α-germanium(II) telluride, (0001)-plane biaxial strain: -2%
functional: PBEsol
isotropic shear modulus μ (Hill approximation): 34.34 GPa
Young's modulus (Voigt–Reuss–Hill average): 82.34 GPa
stiffness matrix element C11: 107.0 GPa
stiffness matrix element C12: 19.36 GPa
stiffness matrix element C13: 28.84 GPa
stiffness matrix element C33: 55.95 GPa
measured: unstrained GeTe (R3m): shear modulus = 23.4 GPa (ultrasonic pulse-echo time of flight); unstrained GeTe (rhombohedral, R3m): Young's modulus = 58.5 GPa (ceramic, 300 K, derived from ultrasonic sound velocities)

orthorhombic RuCs3O4 in Imm2, No. 44
functional: r2SCAN+rVV10
ρ_calc: 4.92 g/cm³
ΔE vs. competing phases: 48 meV/atom
cohesion energy: 4.00 eV/atom

Cu2Mg3S4 in R-3m
functional: HSE06
calculated band gap: 2.8 eV

LiOH in P1
functional: r2SCAN
volume: 8 Å3/atom
measured: LiOH (P4/nmm): volume = 9.08 Å³/atom (diffraction)

hexagonal Nb2TiN3 in P-6m2, No. 187
functional: r2SCAN
bulk modulus K: 309 GPa

monoclinic C9N3Cl3 in C2, No. 5
functional: r2SCAN+D4
enthalpy of formation: 0.3 eV/atom

orthorhombic CuSrO2 in Cmcm, No. 63
functional: rev-vdW-DF2
net spin moment: 0.0 Bohr magnetons per atom

cubic AuAg3Br4 in Pm-3m, No. 221
functional: HSE06
calculated band gap: 0.1 eV

rhombohedral MoK3O3F3 in R3, No. 146
functional: r2SCAN, of the electrons alone
refractive index (RI): 1.546
linear birefringence: 0.070

CuAu-ordered copper indium disulfide
functional: PBE
enthalpy of formation: -0.5 eV/atom
measured: CuInS2 (I-42d): formation enthalpy = -221.7 kJ/mol

hexagonal thallium(I) orthoborate in P63/m, No. 176
functional: optB86b-vdW
calculated band gap: 1.4 eV

rhombohedral SnCuAg in R3m, No. 160
functional: PBEsol
frequency of the lowest Γ-point optical mode (negative values denote imaginary frequencies): 65.22 cm⁻¹

tetragonal potassium hexachloroniobate(V) in I-4, No. 82
functional: r2SCAN+rVV10
enthalpy of formation: -1.8 eV/atom

ordered GaSe0.25S0.75, freestanding sheet
functional: PBEsol
calculated direct band gap: 2.470 eV

AlB2-type zirconium boride
functional: r2SCAN
volume: 10 Å3/atom
measured: volume = 10.18 Å³/atom (diffraction)

tetragonal FeMnTeO6 in P42nm, No. 102
functional: r2SCAN+U
volume: 11 Å3/atom

cubic trisodium trithioarsenite in P213, No. 198
functional: r2SCAN
ρ_calc: 2.57 g/cm³
ΔE vs. competing phases: -56 meV/atom
cohesion energy: 3.16 eV/atom
measured: density = 2.47 g/cm³

monoclinic In5Sb in C2/m, No. 12
functional: PBEsol with the coupling to phonons
electronic specific heat coefficient γ: 11.61 mJ/(mol K²)

hexagonal In2Mg3Ba in P6/mmm, No. 191
functional: r2SCAN
solar-weighted absorptance of a planar surface: 33 %
negative of the ratio of the real to the imaginary part of the permittivity at 250 nm: 1.47
reflectance at 250 nm: 64 %
visible light transmission (VLT) at 10 nm film thickness: 27 %
reflectance contrast between polarisations at 250 nm: 4 points
ωp,mid/ωp,max (principal values): 0.78

hexagonal Zn3Co3Zr3H2 in P-62m, No. 189
functional: r2SCAN
largest local moment: 1.24 μ_B
magnetic polarization J: 0.00 T
absolute spin polarisation at the Fermi level: 0.0 %
energy of the lowest non-ferromagnetic order relative to the ferromagnetic state: -28 meV per magnetic atom

epsilon-indium(II) selenide in P-6m2, No. 187
functional: r2SCAN+rVV10
mean effective mass m* of the heavier charge carrier: 0.30 m0

SnZrSe4, freestanding sheet, keeping the VSnSe4 lattice
functional: PBE
mean nearest-neighbour distance: 2.677 Å
vertical distance between the top and bottom atoms: 3.334 Å
mean distance d_avg of the 6 nearest atoms from the Zr site: 2.686 Å

triclinic ordered VBr2.5Cl0.5 in P1, No. 1
functional: r2SCAN+U+rVV10
largest local moment: 1.81 μ_B
magnetic polarization J: 0.00 T
energy of the lowest non-ferromagnetic order relative to the ferromagnetic state: -1 meV per magnetic atom

MoS2 containing 10^16.65 Ta atoms/cm³, grown at 400 °C and anion richness 1 (0 = anion-poor, 1 = anion-rich)
functional: VASP (PBEsol with hybrid band edges)
log10 of the free hole concentration p in cm⁻³: 16.09
common logarithm of the solubility per cubic centimeter: 19.25
supersaturation Δμ: -0.561 eV